DFT results

Cs<sub>3</sub>SO<sub>4</sub>F [No. 215], neutral missing oxygen atom, 36-atom cell, from the pure elements
functional: optPBE-vdW
remark: doubtful: it includes the strain energy of another functional's geometry
energy of formation: 3.0 eV

TaNbAsP [Pmm2], -3% biaxial strain in the (001) plane, other dimensions held
functional: DFT-PBEsol
remark: without LO-TO splitting
highest optical phonon frequency at Γ: 416 cm⁻¹

Lu2Ni21B6 [Fm-3m]
functional: DFT (r2SCAN)
Lu 5d partial density of states at the Fermi level per eV per Lu atom: 0.20
Lu 4f partial density of states at the Fermi level per eV per Lu atom: 0.003
Ni 3d partial density of states at the Fermi level per eV per Ni atom: 0.57
B 2p partial density of states at the Fermi level per eV per B atom: 0.18

HfZr<sub>2</sub>TiN [No. 123]
functional: DFT (r2SCAN)
plasma energy: 4.33 eV
RMS Fermi velocity: 3.49 ×10⁵ m/s
ρ<sub>0λ</sub> product: 9.88 ×10⁻¹⁶ Ω m²
minimum plasma frequency: 3.82 eV
highest plasma frequency ω<sub>p</sub> in any direction: 4.57 eV
best-axis ρλ: 8.81 ×10⁻¹⁶ Ω m²

Cs2IrBrCl5 [I4mm]
functional: r2SCAN+rVV10
V<sub>zz</sub> at the Br nucleus: 42.7 ×10²¹ V/m²

orthorhombic CdP<sub>2</sub>
functional: DFT (r2SCAN)
ε<sub>∞</sub>: 8.77
ε<sub>ion</sub>: 1.86
index of refraction (n): 2.96
Δn: 0.125
sub-bandgap reflectance: 0.245
electronic polarisability: 12.1 Å³ per formula unit
experimental value: CdP2 (P43212): refractive index 3.422 (single crystal, at 632.8 nm, in the basal plane, 293 K); CdP2 (tetragonal): electronic permittivity 7.7 (single crystal, along c, 300 K, infrared reflectivity oscillator fit)

Ti5InBi2 [I4/mcm]
functional: DFT (r2SCAN)
bare intraband plasma frequency ħω_p: 2.11 eV
unscreened plasma energy (minimum over polarisation directions): 1.43 eV
lowest plasmon frequency: 16.47 eV
solar-weighted absorptance of an optically thick sample: 48 %
VLT (10 nm film): 31 %
hyperbolic window width: 0.00 eV

Ti<sub>2</sub>FePdSb<sub>2</sub> [No. 122]
functional: DFT (r2SCAN)
V<sub>zz</sub> at the Sb nucleus: -4.29 ×10²¹ V/m²
antimony electric field gradient (EFG) asymmetry parameter: 0.91
absolute value of eQV_zz/h at the antimony nucleus: 56.4 MHz
max. NQR freq. (Sb): 15.1 MHz

LaPtAs [No. 109]
functional: DFT (r2SCAN)
bare intraband plasma frequency ħω_p: 2.43 eV
unscreened plasma energy (minimum over polarisation directions): 1.65 eV
lowest plasmon frequency: 13.37 eV
solar-weighted absorptance of an optically thick sample: 56 %
VLT (10 nm film): 32 %
hyperbolic window width: 0.00 eV

Mg<sub>4</sub>AgAu [No. 12]
functional: DFT (r2SCAN)
DOS at the Fermi level: 0.27 per eV per atom

Tl<sub>2</sub>TaBr<sub>2</sub>Cl<sub>4</sub> [No. 12]
functional: r2SCAN+rVV10
distance to the convex hull: 24 meV atom⁻¹
cohesive energy per atom: 3.69 eV/atom
density: 5.91 g/cm^3
SOC-corrected formation energy: -1.281 eV/atom

Li<sub>2</sub>NbVS<sub>4</sub> [No. 187]
functional: r2SCAN with spin–orbit coupling
orbital moment μ<sub>L</sub> of V for spins parallel to the c axis: -0.015 Bohr magnetons
V orbital moment for magnetization along [120]: -0.014 Bohr magnetons

FrAuBr<sub>4</sub> [No. 14]
functional: r2SCAN+rVV10
shortest Au–Br bond length: 2.44 angstrom
shortest Fr–Br bond length: 3.67 angstrom

SrAg<sub>2</sub>SiSe<sub>4</sub> [No. 23]
functional: DFT (r2SCAN)
E<sub>f</sub>: -0.9 eV/atom

ZrCo<sub>2</sub>Ga<sub>5</sub> [No. 139]
functional: DFT (r2SCAN)
remark: metallic, and in good metals electrons carry most of the heat
K/μ: 1.63
longitudinal sound velocity: 5.32 km/s
transverse elastic wave velocity v<sub>t</sub>: 3.09 km/s
v<sub>m</sub>: 3.43 km/s
characteristic Debye temperature Θ: 419 K
lower limit of lattice thermal conductivity: 1.1 W m⁻¹ K⁻¹

La2Au2Zn [P4/mbm]
functional: DFT (r2SCAN)
V<sub>zz</sub> at the La nucleus: 2.53 ×10²¹ V/m²
absolute value of eQV_zz/h at the lanthanum nucleus: 12.6 MHz
max. NQR freq. (La): 2.70 MHz
V<sub>zz</sub> at the Zn nucleus: 2.26 ×10²¹ V/m²
zinc electric field gradient (EFG) asymmetry parameter: 0.00